With r2SCAN meta-GGA, we obtain for Pt<sub>4</sub>CoCuAl<sub>6</sub> (I4/mmm) (-0.5% biaxial strain parallel to (001)) a lattice constant a of 4.289 Å, a lattice constant c of 17.77 Å, a density of 10.82 g/cm³, a mean distance to the nearest neighbour of 2.566 Å, a shortest distance from Al to its first shell of neighbours of 2.541 Å and a longest distance from Al to its first shell of neighbours of 3.078 Å. With rVV10, we obtain for CsErZnSe<sub>3</sub> (Cmcm) a lattice constant a of 4.169 Å, a lattice constant b of 15.829 Å and a lattice constant c of 10.953 Å. Experimentally, CsErZnSe3 (Cmcm) has a = 4.117, b = 15.816, c = 10.857 Å (153 K, diffraction, on the paper's own axes). With r2SCAN meta-GGA, we obtain for a Mn dopant on a Ti site in Ti<sub>2</sub>CAs (R-3m) (on 1 of 14 sublattice sites) a lattice constant a of 3.219 Å, a lattice constant c of 17.65 Å, a mean distance from the doped site to its 3 nearest neighbours of 2.056 Å and a change in volume per atom of -1.452 %. Calculations on SbN<sub>2</sub>F<sub>5</sub> (Immm) with r2SCAN+D3(BJ) yield a lattice constant a of 4.055 Å, a lattice constant b of 7.541 Å, a lattice constant c of 8.761 Å, a density of 3.034 g/cm³ and a mean distance to the nearest neighbour of 1.685 Å. Calculations on a Si dopant on an O site (next to 1 Ni) in Ba<sub>3</sub>NiO<sub>4</sub> (R-3c) (Si doping level: 6.25%) with HSE06 hybrid DFT yield a lattice constant a of 7.942 Å, a lattice constant c of 16.91 Å, a mean distance from the doped site to its nearest neighbour of 2.059 Å and a change in volume per atom of 4.309 %. With rVV10, we obtain for thallium bismuth telluride (TlBiTe<sub>2</sub>) (R-3m) a lattice constant a of 4.617 Å and a lattice constant c of 23.778 Å. Experimentally, it has a = 4.527 Å (X-ray diffraction). Calculations on Cs2CuCl4 (Pnma) with optB88-vdW yield a lattice constant a of 9.721 Å, a lattice constant b of 7.520 Å and a lattice constant c of 12.242 Å. As measured, Cs2CuCl4 (Pnma) has a = 9.753, b = 7.609, c = 12.394 Å (powder XRD, on the paper's own axes). Calculations on B<sub>2</sub>PAs (R3m) with DFT (PBEsol) yield a lattice constant a of 3.288 Å, a lattice constant c of 16.11 Å, a density of 4.210 g/cm³, a mean distance to the nearest neighbour of 1.981 Å, a shortest distance from As to its first shell of neighbours of 2.031 Å and a longest distance from As to its first shell of neighbours of 2.078 Å. With HSE06+D3, we obtain for a Te dopant on a Hf site in hafnium trisulfide (HfS<sub>3</sub>) (P2<sub>1</sub>/m) (Te doping level: 25%) a lattice constant a of 5.148 Å, a lattice constant b of 3.653 Å, a lattice constant c of 9.156 Å and a change in volume per atom of 3.824 %. With DFT (PBEsol), we obtain for a C dopant on a B site (site 3 of 3) in gadolinium tetraboride (GdB<sub>4</sub>) (P4/mbm) (on 1 of 32 sublattice sites) a lattice constant a of 7.063 Å, a lattice constant c of 4.014 Å, a mean distance from the doped site to its 5 nearest neighbours of 1.708 Å and a change in volume per atom of -0.724 %. Calculations on a film, in (110) orientation, of MgLaYAl (≈8-Å-thick layer) with DFT (PBEsol) yield a lattice constant a of 5.279 Å, a lattice constant b of 7.465 Å, a mean distance to the nearest neighbour of 3.156 Å and a height between the outermost atoms of 5.715 Å. Calculations on SiGe<sub>5</sub>O<sub>12</sub> (Cm) (P = 6 GPa) with r2SCAN meta-GGA yield a lattice constant a of 11.62 Å, a lattice constant b of 9.209 Å, a lattice constant c of 4.610 Å, a density of 4.274 g/cm³, a mean distance to the nearest neighbour of 1.686 Å and a shortest distance from O to its first shell of neighbours of 1.592 Å. With LAK, we obtain for fct iron platinum a lattice constant a of 2.783 Å and a lattice constant c of 3.765 Å. In experiments on it, a = 2.722, c = 3.7 Å (diffraction). With r2SCAN meta-GGA, we obtain for a Br dopant on a Se site in Ag<sub>2</sub>AlBSe<sub>4</sub> (I-4) (on 1 of 16 sublattice sites) a lattice constant a of 5.891 Å, a lattice constant c of 10.15 Å, a mean distance from the doped site to its nearest neighbour of 2.347 Å and a change in volume per atom of 0.632 %. With r2SCAN meta-GGA, we obtain for Ba<sub>2</sub>NiSbO<sub>6</sub> (Fm-3m) a lattice constant a of 8.022 Å, a density of 7.092 g/cm³, a mean distance to the nearest neighbour of 2.166 Å and a mean distance from Ba to its 12 nearest neighbours of 2.836 Å. Calculations on sodium tetrachloroindate (NaInCl<sub>4</sub>) (I-4) with r2SCAN meta-GGA (remark: doubtful: two programs disagree under PBEsol) yield a lattice constant a of 7.413 Å and a lattice constant c of 7.313 Å. Calculations on MgSe<sub>2</sub> (R-3m) (+1.2% biaxial strain parallel to (0001)) with HSE06 hybrid DFT yield a lattice constant a of 4.234 Å, a lattice constant c of 14.65 Å, a density of 3.991 g/cm³, a mean distance to the nearest neighbour of 2.494 Å, a shortest distance from Se to its first shell of neighbours of 2.366 Å and a longest distance from Se to its first shell of neighbours of 2.366 Å. With r2SCAN meta-GGA, we obtain for MgLa<sub>3</sub>Al<sub>2</sub> (P4/mmm) a lattice constant a of 3.810 Å and a lattice constant c of 11.99 Å.